## Sr2Ni(SeO3)3 (#2)
r²SCAN+U results
electron effective mass at 7° from the b axis: 3.2 m_0
effective electron mass at 21° to the [111] direction: 6.5 m_0

## FeNbO4 (#59)
r²SCAN+U results
theoretical Eg^dir: 2.52 eV
theoretical energy gap including spin-orbit interaction: 2.43 eV
experimental value: FeNbO4 (phase not stated): optical gap 2.05 eV (indirect, photoelectrolysis quantum efficiency); FeNbO4 (alloy, Pbcn): band gap 2.08 eV (photoelectrochemical spectral response)

## La5YBi6 (#12)
r²SCAN+rVV10 results
intraband plasma frequency: 1.22 eV
RMS Fermi velocity: 4.75 ×10⁵ m/s
ρ0 × λ: 161 ×10⁻¹⁶ Ω m²
minimum plasma frequency: 1.21 eV
largest principal plasma frequency: 1.22 eV
ρ × λ (best axis): 160 ×10⁻¹⁶ Ω m²

## B1 MgO (100)/orthorhombic TcP3 (100) interface
r²SCAN+rVV10 results
separation work: 0.572 J m⁻²
minimum atom–atom distance between film and substrate: 2.66 Å
potential step due to the interface dipole: -0.437 eV